Calculated properties

Within r²SCAN, Ba<sub>2</sub>CuAu<sub>6</sub>Sn (#12) is found to have a mean atomic volume of 26 Å3/atom.

C<sub>8</sub>H<sub>26</sub>Al<sub>2</sub>N<sub>4</sub> (#2) (at a pressure of 4.5 GPa) was studied in rVV10, where its mean atomic volume equals 7 Å3/atom.

A random solid solution of CoGa<sub>1−x</sub>Zr<sub>x</sub> (x = 0.767) (#221) was studied in r²SCAN, where its mean atomic volume equals 15 Å3/atom.

Sc<sub>2</sub>TiIr<sub>5</sub>B<sub>2</sub> (#127) was studied in r²SCAN, where its mean atomic volume equals 14 Å3/atom.

ScNiRhPd (#47) was studied in r²SCAN, where its mean atomic volume equals 14 Å3/atom.

rock salt cesium fluoride was studied in LDA, where its mean atomic volume equals 24 Å3/atom. In experiments on it, the volume is 27.11 Å³/atom (diffraction).

Rb<sub>3</sub>PrBi<sub>2</sub>S<sub>6</sub> (#12) was studied in r2SCAN+rVV10, where its mean atomic volume equals 29 Å3/atom.

EuIr2Si2 (I4/mmm) was studied in r²SCAN, where its mean atomic volume equals 17 Å3/atom. Measurements on EuIr2Si2 (I4/mmm) find a volume of 16.78 Å³/atom (diffraction).

Within r²SCAN, Ca<sub>3</sub>SbBO<sub>3</sub> (#194) is found to have a mean atomic volume of 18 Å3/atom.

Within r²SCAN, Sr<sub>4</sub>AlSn<sub>8</sub> (#25) is found to have a mean atomic volume of 32 Å3/atom.

Hf<sub>3</sub>S<sub>3</sub>Se<sub>2</sub>Te (#156) was studied in r2SCAN+D3(BJ)-ATM, where its mean atomic volume equals 25 Å3/atom.

Within r2SCAN+rVV10, CeAgIBr<sub>4</sub> (#12) is found to have a mean atomic volume of 36 Å3/atom.

Within HSE, Li<sub>3</sub>InP<sub>2</sub> (#122) is found to have a mean atomic volume of 18 Å3/atom.

Rh<sub>4</sub>Sn<sub>3</sub>Pb<sub>5</sub> (#215) (+1.2% axial strain in the [110] direction) was studied in HSE, where its mean atomic volume equals 23 Å3/atom.

Within r²SCAN, Y<sub>2</sub>Mg<sub>2</sub>Pd<sub>3</sub> (#12) is found to have a mean atomic volume of 21 Å3/atom.

Within OFR2, HfNb<sub>2</sub>N (#129) (+2% (001) biaxial strain) is found to have a mean atomic volume of 15 Å3/atom.

MgAg<sub>4</sub>Zn<sub>2</sub>Ga<sub>2</sub> (#12) was studied in r²SCAN, where its mean atomic volume equals 17 Å3/atom.

Within r2SCAN+U, O3-sodium chromite (#166) is found to have a mean atomic volume of 10 Å3/atom.

Within HSE, As<sub>3</sub>N<sub>5</sub> (#15) (at a pressure of 5 GPa) is found to have a mean atomic volume of 14 Å3/atom.

Within GGA-PBEsol, CaAg<sub>2</sub> (#74) (+3% (010) biaxial strain) is found to have a mean atomic volume of 23 Å3/atom. Experimentally, unstrained CaAg2 (Imma) has a volume of 23.05 Å³/atom (diffraction).

VCu4Ru4 (I4/mmm) was studied in MACE-MPA-0 (machine-learned potential), where its mean atomic volume equals 13 Å3/atom.

KAuTe3 (C2/c) was studied in r2SCAN+rVV10, where its mean atomic volume equals 34 Å3/atom.

Within r²SCAN, LaBi<sub>3</sub>V<sub>4</sub>O<sub>16</sub> (#21) is found to have a mean atomic volume of 15 Å3/atom.

VFe<sub>4</sub>AlSi<sub>2</sub> (#166) (-0.75% (10-10) biaxial strain) was studied in HSE, where its mean atomic volume equals 10 Å3/atom.

Within r²SCAN, YNi<sub>3</sub>As<sub>2</sub> (#164) is found to have a mean atomic volume of 15 Å3/atom.

Ca<sub>2</sub>Ti<sub>2</sub>S<sub>5</sub>O (#42) was studied in GGA-PBEsol, where its mean atomic volume equals 18 Å3/atom.

Na<sub>3</sub>Tl<sub>3</sub>CrO<sub>8</sub> (#166) was studied in r²SCAN, where its mean atomic volume equals 14 Å3/atom.

Within r²SCAN, LaPd<sub>2</sub>In<sub>2</sub> (#11) is found to have a mean atomic volume of 23 Å3/atom.

Within HSE, Ca<sub>3</sub>Nb<sub>2</sub>O<sub>8</sub> (#166) is found to have a mean atomic volume of 15 Å3/atom.

Within GGA-PBEsol, Ni<sub>6</sub>Al<sub>5</sub>Ge (#65) is found to have a mean atomic volume of 12 Å3/atom.

Within GFN1-xTB (tight binding), Rh7Si (Pmm2) is found to have a mean atomic volume of 14 Å3/atom.

Within r²SCAN, L12 VPt<sub>3</sub> is found to have a mean atomic volume of 15 Å3/atom. Experimentally, VPt3 (Pm-3m) has a volume of 14.49 Å³/atom (diffraction).